First-principles data

Q: What does HSE06+D3 give for BrNO (space group Pnma)?
A: The theoretical lowest direct bandgap is 2.93 eV, the crystal density is 2.61 g/cc and the energy above the convex hull of competing phases is 247 meV atom⁻¹.

Task: estimate the r2SCAN+D4 result for F2H2Si (space group P41212).
Answer: theoretical lowest direct bandgap 7.53 eV

Q: What does r2SCAN+U give for NaNi2SbO6 (space group R3)?
A: The theoretical lowest direct bandgap is 1.20 eV.

Q: What does HSE06 hybrid DFT give for zircon-type CeO4Si?
A: The theoretical lowest direct bandgap is 3.39 eV and the crystal density is 5.14 g/cc.

Q: What does HSE06 hybrid DFT give for GaGeK (space group P63/mmc)?
A: The theoretical lowest direct bandgap is 1.03 eV.

Task: estimate the HSE06 hybrid DFT result for rock salt MgS (space group Fm-3m).
Answer: theoretical lowest direct bandgap 4.86 eV and crystal density 2.67 g/cc
In experiments on it, the density is 2.66 g/cm³ (calculated from X-ray cell).

Task: estimate the r2SCAN+D4 result for Cu3O13Si2Te2 (space group P-1).
Answer: theoretical lowest direct bandgap 1.84 eV

Q: What does HSE06 hybrid DFT give for K2AgF6 (space group C2/m)?
A: The theoretical lowest direct bandgap is 2.28 eV and the crystal density is 3.53 g/cc.

Task: estimate the r2SCAN meta-GGA result for CuFe2LiS4 (space group Fmm2).
Answer: theoretical lowest direct bandgap 1.30 eV

Q: What does r2SCAN+U give for rock salt OZn?
A: The theoretical lowest direct bandgap is 3.01 eV.
When OZn (wurtzite, P63mc) is measured, the band gap is 3.37 eV (bulk).

Task: estimate the HSE06 hybrid DFT result for Br5Ge3Sr (space group P-3m1).
Answer: theoretical lowest direct bandgap 0.39 eV

Q: What does HSE06 hybrid DFT give for AgF6LiNi2 (space group Immm)?
A: The theoretical lowest direct bandgap is 4.21 eV.

Q: What does HSE06 hybrid DFT give for BaBiK (space group P63/mmc)?
A: The theoretical lowest direct bandgap is 0.36 eV.

Q: What does HSE06 hybrid DFT give for BaPbBr2F2 (space group P4mm)?
A: The theoretical lowest direct bandgap is 4.44 eV.

Q: What does r2SCAN+rVV10 give for rhombohedral perovskite Br3CsGe?
A: The theoretical lowest direct bandgap is 1.20 eV.

Task: estimate the r2SCAN meta-GGA result for Ge3NaP3 (space group Pmc21).
Answer: theoretical lowest direct bandgap 1.70 eV

Q: What does rev-vdW-DF2 give for OTeTh (space group P4/nmm)?
A: The theoretical lowest direct bandgap is 0.22 eV.
In experiments on OTeTh (P4/nmm), the optical gap is 1.45 eV (at an unstated temperature, by optical absorption, on a single crystal).

Q: What does HSE06 hybrid DFT give for AgH6LiSr2 (space group Fm-3m)?
A: The theoretical lowest direct bandgap is 1.54 eV.

Q: What does r2SCAN meta-GGA give for Cr2O4Si (space group Fddd)?
A: The theoretical lowest direct bandgap is 2.41 eV.

Q: What does HSE06 hybrid DFT give for AsRaS3 (space group R-3m)?
A: The theoretical lowest direct bandgap is 2.45 eV and the theoretical band-gap energy (incl. SOC) is 2.25 eV.

Q: What does r2SCAN meta-GGA give for Na2P2Rb2Zn (space group R-3m)?
A: The theoretical lowest direct bandgap is 1.17 eV.

Q: What does HSE06 hybrid DFT give for BrIrTe (space group Pmmn)?
A: The theoretical lowest direct bandgap is 0.27 eV.

Task: estimate the HSE06 hybrid DFT result for LiPHF5 (space group P-1).
Answer: theoretical lowest direct bandgap 9.94 eV

Task: estimate the HSE06 hybrid DFT result for F7RbSc2 (space group Cmmm).
Answer: theoretical lowest direct bandgap 8.32 eV